{"compound": "fcc palladium", "system": "biaxially strained by +2.25% in the (001) plane", "method": "DFT-LDA", "near-Fermi-level density of states (DOS, window half-width ≈ 0.2 eV) [states/eV per atom]": 2.088, "mean magnitude of the group velocity on the Fermi surface [10⁵ m/s]": 3.034, "isotropically averaged Drude plasma energy [eV]": 7.523, "Drude plasma frequency for light polarized in the basal plane [eV]": 7.536, "intraband plasma frequency ω_p (E ∥ c) [eV]": 7.496, "⟨ρλ⟩ (orientational average) [10⁻¹⁶ Ω m²]": 4.069, "measured": "unstrained Pd (Fm-3m): plasma energy 6.5 eV (crystalline, Drude range up to 0.16 eV, damping 0.16 eV, optical), plasma energy 5.67 eV (from infrared Drude fit, optical)"}
{"compound": "tetragonal Na2TiN2", "space_group": "I-42d", "method": "HSEsol", "formation energy from the elements [eV/atom]": -0.81}
{"compound": "cubic Hg3S2F2", "space_group": "I2_13", "method": "r2SCAN+rVV10", "calculated direct band gap [eV]": 2.65}
{"compound": "tetragonal KBa2GaSe4", "space_group": "I-42m", "method": "HSE06 hybrid DFT", "calculated direct band gap [eV]": 2.92}
{"compound": "PtAl3", "space_group": "P-6m2", "method": "DFT (PBEsol)", "remark": "doubtful", "near-Fermi-level density of states (DOS, window half-width ≈ 0.2 eV) [states/eV per atom]": 0.354}
{"compound": "monoclinic lithium aluminum molybdate", "space_group": "C2", "method": "r2SCAN meta-GGA", "formation energy from the elements [eV/atom]": -2.37}
{"compound": "trigonal Rb4SnPtBr12", "space_group": "P-3m1", "method": "HSE06 hybrid DFT", "calculated band gap [eV]": 2.44}
{"compound": "trigonal Ni2SbF6", "space_group": "P-31m", "method": "r2SCAN+rVV10", "net magnetic moment μ [μB/atom]": 0.33}
{"compound": "stishovite (SiO2)", "space_group": "P42/mnm", "system": "at 5 GPa", "method": "DFT (PBEsol)", "calculated band gap [eV]": 5.58, "measured": "SiO2 (P42/mnm) at ambient pressure: optical gap 8.75 eV (single crystal, 290 K, optical absorption threshold)"}
{"compound": "tetragonal tungsten(VI) oxytetrabromide", "space_group": "I4", "method": "r2SCAN+D4", "bromine-79 nuclear quadrupole resonance (NQR) frequency [MHz]": 98.7}
{"compound": "cubic Mg3Au", "space_group": "Pm-3m", "method": "DFT (PBEsol)", "net magnetic moment μ [μB/atom]": 0.00}
{"compound": "cubic K2AlCrF6", "space_group": "Fm-3m", "method": "r2SCAN+U", "formation energy from the elements [eV/atom]": -3.06}
{"compound": "tetragonal GaAlBr4", "space_group": "I-42m", "method": "r2SCAN+D4", "formation energy from the elements [eV/atom]": -1.04}
{"compound": "rhombohedral TaNbC2", "space_group": "R-3m", "method": "DFT (PBEsol)", "Debye temperature from elastic constants [K]": 664.4}
{"compound": "rhombohedral Zr2Fe3Co", "space_group": "R-3m", "method": "DFT (PBE)", "net magnetic moment μ [μB/atom]": 0.00}
{"compound": "sphalerite zinc(II) selenide", "system": "biaxially strained by -2% in the (001) plane", "method": "TASK", "calculated band gap [eV]": 2.94, "measured": "ZnSe (F-43m): band gap 2.7 eV (p-type)"}